Simulation summary

At the r2SCAN and r2SCAN+rVV10 level, BaSrMgP2 (space group Cmc21) shows a static dielectric constant ε0 of 14.8.

According to HSE06, NbVO4 (space group Pmn21) has a heat of formation of -2.67 eV/atom.

According to r2SCAN+rVV10, rhombohedral tetracesium lead hexabromide has a principal component of the electric field gradient at the lead site of -1.08 ×10²¹ V/m², a quadrupole asymmetry parameter for lead of 0.00, a principal component of the electric field gradient at the bromine site of 10.4 ×10²¹ V/m², a quadrupole asymmetry parameter for bromine of 0.22, a Br quadrupolar coupling constant CQ (absolute value) of 77.8 MHz and a highest nuclear quadrupole resonance frequency of bromine of 39.2 MHz.

According to r2SCAN+U, Na₂MgCrF₇ (space group Imma, orthorhombic) has a saturation magnetisation μ_0M_s of 0.26 T.

Experimentally, Cr3Ir (Pm-3n) has a = 4.685 Å (A15). According to AM05, A15 Cr₃Ir has a cell length a of 4.584 Å.

According to r2SCAN, NaYP₂O₇ (sodium yttrium pyrophosphate) (space group P2₁, monoclinic) has a Kurtz–Perry effective second-harmonic generation coefficient dKP of 0.50 pm/V, a d_max for E(2ω) ∥ E(ω) of 0.87 pm/V and a Miller δ of 0.144 pm/V.

Experimentally, SiC (3-layer polytype, F-43m) has a highest zone-centre phonon of 795 cm⁻¹ (Raman). According to r2SCAN, 6H-silicon carbide (space group P6₃mc, hexagonal) (remark: without LO-TO splitting) has a highest optical phonon frequency at Γ of 955 cm-1.

According to HSE06, the (101) surface of chalcopyrite CdGeP2 (space group I-42d) (ending in half a plane of P over Cd, from the bulk band edges) has an E_vac − E_VBM of 5.05 eV.

According to r2SCAN, Co₇Ge (space group Pmm2, orthorhombic) has a m(Ge) of -0.05 μB.

According to r2SCAN, K₂CeO₃ (space group C2/m, monoclinic) has a principal component of the electric field gradient at the cerium site of 10.7 ×10²¹ V/m² and a quadrupole asymmetry parameter for cerium of 0.12.

At the r2SCAN with HSE06 band edges level, N on O's site in BiSc(BO3)2 (space group R-3) shows an unpaired-spin count for q = +2 of 1, an unpaired-spin count for q = +1 of 0.00, an unpaired-spin count for q = 0 of 1 and an unpaired-spin count for q = -1 of 0.00.

At the TASK level, Ge₂SnS₂Te (space group P3m1, trigonal) shows a hole effective mass (harmonic mean over directions) of 0.663 m₀.